First-principles data

formula  symmetry  system  functional  calculated band-gap energy [eV]  experiment
AlBP2  R3m  +2% uniaxial strain along [0001], other dimensions held  HSE06 hybrid DFT  1.25  -
LaAgInGa2  Imm2  -  r2SCAN+SOC  0.00  -
Ca6ThO8  Fm-3m  -  HSE06 hybrid DFT  5.13  -
Sr3PbSe4  Pmmm  -  r2SCAN meta-GGA  2.28  -
Ba3Ga2Bi4  C2/c  -  HSE06 hybrid DFT  0.39  -
C6N12O16  P21/c  at 1 GPa  HSE06+D3  4.13  -
Ca2AuO2Cl  R-3m  -2% biaxial strain in the (0001) plane  DFT-LDA  2.82  -
LaBi3O4I4  Amm2  -  HSE06 hybrid DFT  2.47  -
K3YNp2Te6  C2/m  -  r2SCAN+rVV10  1.18  -
Li2HgGeS2Se2  Fmm2  -2% biaxial strain in the (001) plane  DSH  2.73  -
Ba3Sn2(100) surface  P43212  13.1 Å film  DFT (PBEsol)  0.00  -
La2ONCl  C2/m  -  r2SCAN meta-GGA  2.60  -
CaMg2Pd2  I4/mmm  -  HSE06 hybrid DFT  0.00  -
CuAl2SCl5  Pmna  -  HSE06 hybrid DFT  4.52  -
CsLi2Bi  Pmmn  -  DD-r2SCANH+SOC  1.03  -
Fe3Ni3Pd2  Pmmm  -  HSE06 hybrid DFT  0.00  -
Fe3Rh2  I4/mmm  -  HSE06 hybrid DFT  0.00  -
C37H18Cl12O6P2  R3  -  r2SCAN+rVV10  3.21  -
CuAl5  -  (110)-cut slab, about 9 Å thick ({111} on the underlying cubic axes), with Ga for the outermost Al  DFT (PBEsol)  0.00  -
InGaB2As4  P1  -0.75% biaxial strain in the (001) plane  HSE06 hybrid DFT  0.90  -
Mg3N2  P63/mmc  -0.75% biaxial strain in the (0001) plane  HSE12  2.99  unstrained Mg3N2 (anti-bixbyite, Ia-3): band gap 2.8 eV
AlVTe2O8  P21/c  -  r2SCANh  3.90  band gap 2.9 eV (UV-vis diffuse reflectance)
LaTeF  P63/mmc  -  HSE06 hybrid DFT  1.66  -
KYHfTiO6  F-43m  at 8 GPa  GW (G₀W₀@HSE06)  4.42  -